We ran DFT-r2SCAN on La2AcHg [P4/mmm] and found that its atomic volume is 35 A^3/atom.
We ran DFT-r2SCAN on tetragonal GaInLi2Te4 [I-4] and found that its atomic volume is 32 A^3/atom.
We ran r²SCAN+U on tetragonal FeCoMg30O32 [P4/mmm] and found that its atomic volume is 9 A^3/atom.
We ran DFT-r2SCAN on rhombohedral Sc8O3N2 [R-3m] (nonmagnetic calculation) and found that its atomic volume is 14 A^3/atom.
We ran DFT-r2SCAN on cubic SnIr [Pm-3m] and found that its atomic volume is 17 A^3/atom. Measurements on SnIr (P63/mmc) find a volume of 19.05 Å³/atom (diffraction).
When tetragonal InGaSrS4 [P4/nbm] is calculated with DFT-PBEsol, the atomic volume is 24 A^3/atom.
We ran DFT-r2SCAN on tetragonal Ga4Cu3RuCa2 [P-4m2] and found that its atomic volume is 17 A^3/atom.
We ran DFT-r2SCAN on orthorhombic Nb3NaO8 [Pmmn] and found that its atomic volume is 14 A^3/atom. Experiment gives Nb3NaO8 (Pmmn) a volume of 14.05 Å³/atom (diffraction).